Calculations on a native F interstitial (F_i) in strontium pentafluoroaluminate (P21/c, monoclinic) with r2SCAN with HSE06 band edges yield an emission width at 300 K (electron capture at charge 0) of 0.96 eV.
Calculations on Cl6K2LiPu (P21/c, monoclinic) with r2SCAN+U yield an energy above hull of 34 meV/atom and a density of 3.28 g/cm³.
Calculations on alpha-AgGaO2 (R-3m) (-0.8% uniaxial strain along [0001]) with LAK yield a volume of 12.5 Å³/atom. Measurements on unstrained AgGaO2 (Pna21) find a volume of 13.59 Å³/atom (293 K, diffraction).
Calculations on clinopyroxene MgGeO3 (C2/c) with r2SCAN yield a bulk over shear modulus of 1.72, a longitudinal sound speed of 7.15 km/s, a transverse sound speed of 4.09 km/s, a mean sound speed of 4.55 km/s, a Debye temperature of 611 K and a minimum lattice thermal conductivity of 1.7 W/(m K). As measured, MgGeO3 (ilmenite structure, R-3) has a longitudinal speed of sound of 7.97 km/s (polycrystal) and a transverse speed of sound of 4.21 km/s (polycrystal).